Computed values

formula & symmetry & system & method & remark & result & experimental value \\
\hline
orthorhombic TaPtGe & Pnma & - & r2SCAN meta-GGA & - & Fermi-level DOS including spin-orbit effects 0.45 per eV per atom & - \\
triclinic TlFeP$_3$O$_9$ & P1 & - & HSE06 hybrid DFT & - & maximum absolute site-projected moment within Fe spheres 3.51 μB & - \\
tetragonal Fe$_3$CoNi$_{12}$ & P4/mmm & - & EAM (force field) & - & elastic stiffness c44 117.8 GPa; ν$_H$ 0.308; longitudinal wave velocity of the polycrystalline aggregate 5.470 km/s; transverse sound velocity v$_t$ of the polycrystalline aggregate 2.881 km/s; Debye temperature from elastic constants 430.5 K & - \\
Sb2O3F3 & Amm2 & - & r2SCAN+rVV10 & - & crystal density 4.11 g/cm^3; energy relative to the most stable decomposition products 229 meV atom⁻¹; cohesion energy 3.85 eV atom⁻¹; DOS at the Fermi level 0.13 per eV per atom & - \\
orthorhombic CoNi & Pmma & - & r2SCAN + spin-orbit coupling & - & orbital contribution to the Co magnetic moment with spins oriented along the c axis 0.070 μB; orbital contribution to the Ni magnetic moment with spins oriented along the c axis 0.040 μB; cobalt orbital moment m$_{orb}$ for S ∥ a 0.066 μB; nickel orbital moment m$_{orb}$ for S ∥ a 0.040 μB & - \\
Ni-diopside (CaNiSi$_2$O$_6$) & - & (110) slab, on: cation & r2SCAN meta-GGA & with the H2O and NH3 split & H$_2$O adsorption energy minus NH$_3$ adsorption energy on a metal/metalloid cation -0.73 eV & - \\
B1 BaSe & - & - & B3LYP & without LO-TO splitting & top zone-centre optical mode 98 cm⁻¹ & highest zone-centre phonon 100 cm⁻¹ (infrared reflection TO mode) \\
rhombohedral Ca$_3$Pt$_8$Cu & R3m & - & r2SCAN meta-GGA & - & Im ε$_{inter}$ at ħω = 0.5 eV 77; Im ε$_{inter}$ at ħω = 0.75 eV 53; Im ε$_{inter}$ at ħω = 1 eV 28; Im ε$_{inter}$ at ħω = 1.25 eV 39; Im ε$_{inter}$ at ħω = 1.5 eV 28; Im ε$_{inter}$ at ħω = 2 eV 16 & - \\
K2TlNbO4 & Fmm2 & - & r2SCAN meta-GGA & - & potassium 3p occupation number per atom 6.0; normalized first moment of the occupied K 3p projected density of states about the VBM -12.27 eV; thallium 6s occupation number per atom 1.8; normalized first moment of the occupied Tl 6s projected density of states about the VBM -3.71 eV; thallium 6p occupation number per atom 0.6; normalized first moment of the occupied Tl 6p projected density of states about the VBM -2.22 eV & - \\
Yb2Eu2Bi2O & I4/mmm & 1 + 1 superlattice & DFT (PBEsol) & - & crystal density 10.04 g/cm^3; average nearest-neighbor distance 2.693 angstrom; a-axis lattice constant 4.661 angstrom; c 16.51 angstrom; nearest-neighbor distance averaged over Eu atoms 2.683 angstrom; nearest-neighbor distance averaged over Yb atoms 2.331 angstrom & - \\
tetragonal NiIrZn$_2$ & P4/mmm & - & r2SCAN meta-GGA & - & Im ε$_{inter}$ at ħω = 0.5 eV 26; Im ε$_{inter}$ at ħω = 0.75 eV 26; Im ε$_{inter}$ at ħω = 1 eV 24; Im ε$_{inter}$ at ħω = 1.25 eV 24; Im ε$_{inter}$ at ħω = 1.5 eV 26; Im ε$_{inter}$ at ħω = 2 eV 22 & - \\
ZrTi4Rh & C2/m & - & r2SCAN meta-GGA & - & nearest-neighbour Ti–Rh distance 2.56 angstrom; shortest Ti–Ti distance 2.70 angstrom; nearest-neighbour Zr–Rh distance 2.77 angstrom & - \\
orthorhombic NdEuCuS$_3$ & Pnma & - & r2SCAN meta-GGA & - & Eu-site V$_{zz}$ -3.66 ×10²¹ V/m²; quadrupole asymmetry parameter for europium 0.35; abs(C$_Q$) for Eu 79.8 MHz; highest NQR transition frequency for Eu 23.4 MHz; Cu-site V$_{zz}$ 2.14 ×10²¹ V/m²; quadrupole asymmetry parameter for copper 0.25 & - \\
hexagonal Ti$_2$AlN & P6$_3$/mmc & +1.5% (11-20) biaxial strain, out-of-plane dimension fixed & r2SCAN meta-GGA & - & DOS near E$_F$ (about ±0.2 eV) 0.468 states/eV per atom; elastic strain energy 7.204 meV atom⁻¹; average in-plane stress (σ$_{xx}$ + σ$_{yy}$)/2 (tensile > 0) 5.826 GPa & - \\
triclinic Tl$_2$Cr$_2$O$_7$ & P-1 & - & r2SCAN meta-GGA & - & K/μ 2.82; v$_l$ 2.43 km/s; shear wave velocity 1.19 km/s; Debye velocity 1.34 km/s; Debye temperature 155 K; κ$_L$,min 0.41 W m⁻¹ K⁻¹ & - \\
LaGeSbO6 & P312 & - & r2SCAN meta-GGA & - & oxygen 2p occupation number per atom 4.9; normalized first moment of the occupied O 2p projected density of states about the VBM -1.87 eV & - \\
orthorhombic Mn$_2$CoPt$_5$ & Pbam & - & r2SCAN meta-GGA & - & Fermi-level DOS including spin-orbit effects 0.52 per eV per atom; cohesive energy including spin-orbit coupling 5.05 eV atom⁻¹ & - \\
monoclinic Tb$_5$AsSe$_5$ & C2/m & (010) slab & r2SCAN meta-GGA & - & vacuum work function 3.07 eV & - \\
rhombohedral Ba$_2$RhPt & R3m & - & r2SCAN+rVV10 & - & average partial charge on barium by Bader partitioning 0.92 e; average partial charge on rhodium by Bader partitioning -0.72 e; average partial charge on platinum by Bader partitioning -1.12 e & - \\
Li4UO5 & I4/m & interstitial H & r2SCAN with HSE06 band edges & - & number of unpaired spins in charge state +1 0.00; number of unpaired spins in charge state 0 1 & - \\
tetragonal Ba$_2$Mn$_3$Bi$_2$O$_2$ & I4/mmm & - & r2SCAN meta-GGA & - & maximum sphere-projected spin moment 4.20 μB & - \\
triclinic AgSF & P-1 & - & r2SCAN meta-GGA & - & Ag 4d projected DOS at the Fermi level (states/eV per Ag atom) 0.12; S 3p projected DOS at the Fermi level (states/eV per S atom) 0.25; F 2p projected DOS at the Fermi level (states/eV per F atom) 0.028 & - \\
monoclinic Y$_4$Pd$_2$Ga$_5$ & P2/m & - & r2SCAN meta-GGA & - & ratio of absorption cross-section to particle volume for a small sphere suspended in water at wavelengths of 400 to 700 nm 20 μm²/μm³; ratio of absorption cross-section to particle volume for a small sphere suspended in water at wavelengths of 700 to 1350 nm 4.8 μm²/μm³ & - \\
ScNiSi/In$_2$AsP(001) Schottky contact & - & - & r2SCAN meta-GGA & - & interface energy 0.02 J/m^2 & - \\
superhydrous phase B (Mg$_{10}$Si$_3$O$_{14}$(OH)$_4$) & Pnnm & - & r2SCAN meta-GGA & - & atomic volume 8.9 Å³/atom & Mg10Si3O14(OH)4 (Pnn2): volume 8.94 Å³/atom (diffraction) \\
hexagonal SnZnSe$_2$ & P6$_3$mc & freestanding sheet, 1 monolayer & DFT-LDA & doubtful & surface EA 5.10 eV & - \\
interface between TiN(001) and scheelite-type CaWO$_4$(112) & - & - & r2SCAN+rVV10 & this method failed a lab check: a work of adhesion's change between two substrates & work of separation W$_{sep}$ 0.640 J/m^2; adhesion energy W$_{ad}$ (capped at twice the metal's surface energy) 0.638 J/m^2; contact angle θ 130 ° & - \\
monoclinic KPrSiS$_4$ & P2$_1$ & - & r2SCAN+rVV10 & - & average partial charge on potassium by Bader partitioning 0.85 e; average partial charge on praseodymium by Bader partitioning 1.99 e; average partial charge on silicon by Bader partitioning 2.71 e; average partial charge on sulfur by Bader partitioning -1.39 e & - \\
BaVO3(IO3) & P1 & - & r2SCAN meta-GGA & - & conduction-band effective mass 2.80 mₑ & - \\
tetragonal Ag$_2$MgSiO$_4$ & I-4 & - & r2SCAN+rVV10 & - & bulk modulus K 117 GPa & - \\
cubic RhPdAs & F-43m & in the unit cell of RhNiAs & LDA (VWN) & - & theoretical VBM–CBM gap 0.00 eV & - \\
cubic FeAl$_2$ & Fd-3m & - & r2SCAN meta-GGA & - & Im ε$_{inter}$ at ħω = 3 eV 20; Im ε$_{inter}$ at ħω = 5 eV 13 & - \\